Calculated properties

r2SCAN+rVV10 run on AgScSnTe3 [P21/m, monoclinic] finished: average Bader charge of Ag = 0.03 e, average Bader charge of Sc = 1.67 e, average Bader charge of Sn = 0.82 e, average Bader charge of Te = -0.84 e
r2SCAN+rVV10 run on P6/mmm BaAg5(10-10) on I4/mmm WSi2(101) finished: work of separation (WoS) = 1.94 J/m2, minimum interfacial distance = 2.54 angstrom, ΔΦ (film relative to the substrate) = -2.37 eV
r2SCAN run on YNi4Al8(101) surface [I4/mmm, tetragonal], top layer a half-occupied layer of Al, then Al and Ni2Al2 finished: work function Φ = 4.3 eV
r2SCAN+rVV10 run on C9H6BrNO [C2/c, monoclinic] finished: average atomic basin volume of carbon from Bader analysis = 9.9 Å^3, average atomic basin volume of hydrogen from Bader analysis = 5.9 Å^3, average atomic basin volume of oxygen from Bader analysis = 16.7 Å^3, average atomic basin volume of nitrogen from Bader analysis = 14.1 Å^3, average atomic basin volume of bromine from Bader analysis = 33.5 Å^3
r2SCAN run on BaZnSn2 [Cmcm, orthorhombic] finished: lightness in the CIE L*a*b* color space = 75, CIELAB red-green coordinate a* = 1, CIELAB b* = 0.00, C* = 1
r2SCAN+rVV10 run on 1T-PtS2 [P-3m1] finished: compressive thermal stress along a per unit temperature rise in a fixed cell at 300 K = 1.4 MPa/K, compressive thermal stress along b per unit temperature rise in a fixed cell at 300 K = 1.4 MPa/K, ∂Pc/∂T at constant strain at 300 K = 0.77 MPa/K
LDA run on C16H10HgN4S4 [C2, monoclinic] finished: calculated bandgap energy = 2.5 eV
SevenNet-0 (machine-learned potential) run on Pb2HfZrO6 [P1, triclinic] finished: formation energy from the elements = -2.5 eV atom⁻¹
the study of a defect (r2SCAN, against HSE06's band edges) run on tialite (Al2TiO5), N-on-O substitution finished: mid-gap defect formation energy in the most favourable chemical-potential limit = 2.82 eV, defect formation energy E_f (most stable site, EF at mid-gap, growth conditions favoring the defect) = 1.87 eV
r2SCAN run on spinel Co3Se4 [Fd-3m] finished: energy above the convex hull = 0.0 meV atom⁻¹, E_coh per atom = 3.81 eV atom⁻¹, crystal density = 6.58 g/cm3; vs lab value: density = 6.17 g/cm³ (bornhardtite)
r2SCAN run on BaAg2Se2 [P-3m1, trigonal], on the lattice of SrAg2Se2 finished: minimum optical phonon frequency ω_min at the Γ point (imaginary modes negative) = 47.12 1/cm
r2SCAN run on Y2FeRu3 [R-3m, rhombohedral] finished: Fermi-level DOS projected onto Y 4d orbitals (per eV per Y atom) = 0.34, Fermi-level DOS projected onto Fe 3d orbitals (per eV per Fe atom) = 0.63, Fermi-level DOS projected onto Ru 4d orbitals (per eV per Ru atom) = 0.92
PET-OMat-S (machine-learned potential) run on SrAuP [P63/mmc, hexagonal], Ni-on-Au substitution, 1 in 8 finished: energy of substitution = 0.2 eV
r2SCAN run on In10SnS14 [Pm, monoclinic] finished: electron effective mass along [010] = 0.43 m₀, electron mass 5° off the ab-plane normal = 0.52 m₀, electron mass 5° off the a-axis = 0.85 m₀
r2SCAN run on Ti6FeAs2 [P-62m, hexagonal] (remark: metallic, and in good metals electrons carry most of the heat) finished: bulk-to-shear modulus ratio = 1.79, speed of sound (longitudinal) = 6.49 km/s, transverse sound velocity = 3.67 km/s, vm = 4.09 km/s, Debye temperature TD = 488 K, lower limit of lattice thermal conductivity = 1.2 W m-1 K-1
PET-OMat-S (machine-learned potential) run on TiTaCo2Si2 [Amm2, orthorhombic], -1.2% biaxial strain in the (010) plane finished: minimum optical phonon frequency ω_min at the Γ point (imaginary modes negative) = 88.90 1/cm
HSE06 run on Rb7NbAs4 [Pmn21, orthorhombic] finished: calculated bandgap energy = 1.6 eV; vs lab value: band gap = 1.8 eV
r2SCAN+rVV10 run on La3PSe2 [P-3m1, trigonal] finished: lightness in the CIE L*a*b* color space = 46, CIELAB red-green coordinate a* = -7, CIELAB b* = -15, C* = 16
r2SCAN run on Rb2Ti6O13 [C2/m, monoclinic] finished: mean on-site force constant Φii of Rb = 57 N/m, mean on-site force constant Φii of Ti = 367 N/m, mean on-site force constant Φii of O = 210 N/m
r2SCAN run on Ca2TiIr3 [P63/mmc], neutral Ti vacancy, 36-atom cell finished: electronic density of states near the Fermi level (within about 0.4 eV) = 0.630 states/eV per atom
r2SCAN + SOC run on CaAg2O4 [I41/a, tetragonal] (remark: The undoped crystal's own electrons and holes change the coefficient by 10 μV/K or more up to 10¹⁸ per cm³ at 900 K, and the second set's often at heavier doping and lower temperature too. Those values hang on the gap, and on giving electrons and holes the same relaxation time. r2SCAN usually makes a gap too narrow. HSE06 gives these bands a gap of 2.48 eV) finished: intrinsic conductivity per unit relaxation time (σ/τ) at T = 900 K = 0.0047 ×10¹⁸ per Ω m s
r2SCAN run on Cr4AlC2P [P-6m2, hexagonal] finished: d ln M/d ln V = 2.45, hydrostatic bulk modulus = 144 GPa
r2SCAN+rVV10 run on K3Pb4Cl12 [Im-3, cubic] finished: calculated bandgap energy = 0.0 eV
r2SCAN run on Y2NiZn [P21/m], -1.6% uniaxial strain along [001] finished: V/N = 21 A^3/atom